Sn3S2Se4 [P3m1], -0.5% uniaxial strain along [0001]
functional: r²SCAN+D3(BJ)
frequency of the lowest Γ-point optical mode (negative values denote imaginary frequencies): 20.24 cm⁻¹

SrMgCu2 [R-3m]
functional: BEEF-vdW
cell volume per atom: 23.8 Å³/atom

Ca7Ta16TeO48 [Cm], (010) facet
functional: r2SCAN
surface energy σ: 0.90 J m-2

Ga2Al2GeO8 [C2/m]
functional: r2SCAN
Al quadrupolar coupling constant C_Q (absolute value): 3.17 MHz
highest zero-field quadrupole resonance frequency of the Al nuclei: 0.853 MHz
V_zz(Ge): -8.27 ×10²¹ V/m²
Ge-site field-gradient asymmetry parameter: 0.46
Ge quadrupolar coupling constant C_Q (absolute value): 39.2 MHz
highest zero-field quadrupole resonance frequency of the Ge nuclei: 6.42 MHz

Ag3AsO4 [R3c], S substituting for O (1-fold site), 1 in 16
functional: rMS-RPBEl
theoretical largest E_g near the Fermi energy: 0.336 eV
theoretical energy gap between occupied and unoccupied states: 0.336 eV
measured: undoped Ag3AsO4 (P-43n): band gap = 1.6 eV (powder)

YPtAl5 [P4/mmm]
functional: r2SCAN
reflectivity at 450 nm: 51 %
reflectivity at 550 nm: 55 %
reflectivity at 633 nm: 51 %
reflectivity at 650 nm: 51 %

Ba3(VO)2(PO4)4 [P-1], missing barium atom, site 2i at 0.42 0.79 0.41
functional: r²SCAN with HSE06 band edges
remark: further charges may be stable
(2+/−) transition level above the valence band: 1.21 eV
(2+/−) transition level below the conduction band: 2.01 eV
(−/2−) double acceptor level above the valence band: 1.48 eV
(−/2−) double acceptor level below the conduction band: 1.74 eV

Ag2PdF8 [C2/m]
functional: HSE06
theoretical E_g: 2.10 eV

Mo2O2ICl7 [P1], at 1 GPa
functional: GLLB-SC
theoretical direct band gap: 1.123 eV

2H-WS2 [P63/mmc], interstitial Ru, in the growth that favours it most
functional: r²SCAN+rVV10 with HSE06 band edges
formation energy with the Fermi level at midgap: 3.28 eV

C32H22CuF2N6S4 [C2/m]
functional: r²SCAN+rVV10
V_zz(Cu): 3.80 ×10²¹ V/m²
Cu-site field-gradient asymmetry parameter: 0.54
Cu quadrupolar coupling constant C_Q (absolute value): 20.2 MHz
highest zero-field quadrupole resonance frequency of the Cu nuclei: 10.6 MHz
V_zz(S): 18.8 ×10²¹ V/m²
S-site field-gradient asymmetry parameter: 0.22

Na6OBr4 [R-3c]
functional: r2SCAN
V_zz(Na): -1.85 ×10²¹ V/m²
Na-site field-gradient asymmetry parameter: 0.37
Na quadrupolar coupling constant C_Q (absolute value): 4.65 MHz
highest zero-field quadrupole resonance frequency of the Na nuclei: 2.38 MHz
V_zz(O): -1.46 ×10²¹ V/m²
O-site field-gradient asymmetry parameter: 0.00

Sr2ZnAl4Si3 [P-4m2]
functional: r2SCAN
ε_2^inter(0.5 eV): 24
ε_2^inter(0.75 eV): 30
ε_2^inter(1 eV): 28
ε_2^inter(1.25 eV): 21
ε_2^inter(1.5 eV): 18
ε_2^inter(2 eV): 23

CoPd8 [I4/mmm]
functional: r2SCAN
total magnetic moment per atom: 0.52 μB/atom

orthorhombic BeSiN2, antisite beryllium on the silicon sublattice, in the growth that favours it most
functional: r²SCAN with HSE06 band edges
formation energy with the Fermi level at midgap: 1.09 eV

YMg6Ag6 [Immm]
functional: r2SCAN
ε_2^inter(3 eV): 6.7
ε_2^inter(5 eV): 3.8

La2PdPt3Ga2 [P3m1]
functional: r2SCAN
elastic stiffness constant C11: 180 GPa
elastic stiffness constant C12: 101 GPa
elastic stiffness constant C13: 72.7 GPa
elastic stiffness constant C33: 123 GPa
elastic stiffness constant C44: 29.6 GPa
elastic stiffness constant C14: -0.2 GPa

RbAmTe2 [R-3m]
functional: r²SCAN+rVV10
theoretical energy gap E_g in the insulating spin channel: 2.62 eV

La2Y2Mg [C2/m]
functional: r2SCAN
plasma energy ħω_p: 2.87 eV
rms Fermi velocity ⟨v_F²⟩^(1/2): 3.22 ×10⁵ m/s
product of resistivity and mean free path: 20.2 ×10⁻¹⁶ Ω m²
lowest plasma frequency ω_p: 2.52 eV
highest plasma frequency ω_p in any direction: 3.23 eV
ρ × λ (best axis): 16.5 ×10⁻¹⁶ Ω m²

ZnAlAsSe [R3m], at 600 K
functional: r2SCAN
phononic part of the thermal conductivity for heat flow along the crystallographic a axis: 8.6 W/(m·K)
b-axis lattice thermal conductivity: 8.6 W/(m·K)
lattice thermal conductivity along [001]: 7.1 W/(m·K)

PbSi3 [Pmmn], on the lattice of SnSi3
functional: PBEsol
density of states N(E) averaged over approximately E_F ± 0.2 eV: 0.051 states/eV per atom

MgZrWO6 [P42nm], at 300 K
functional: r2SCAN
C_V/V: 2.67 MJ/(m³ K)
cubic anharmonic force as a percentage of the harmonic force at classical thermal displacements: 14

K2LaNpTe4 [P2/m]
functional: r²SCAN+rVV10 shifted to the HSE06 gap
theoretical optical absorption onset relative to E_g: 0.28 eV
direct absorption onset at α = 10 μm⁻¹: 2.35 eV
direct optical absorption coefficient α at λ = 589 nm: 2.8 per μm
ideal PCE at 0.5 μm absorber thickness (direct transitions only): 23.4 %

FeTa2Ga2 [P4/mbm]
functional: PBEsol
total magnetic moment per atom: 0.27 μB/atom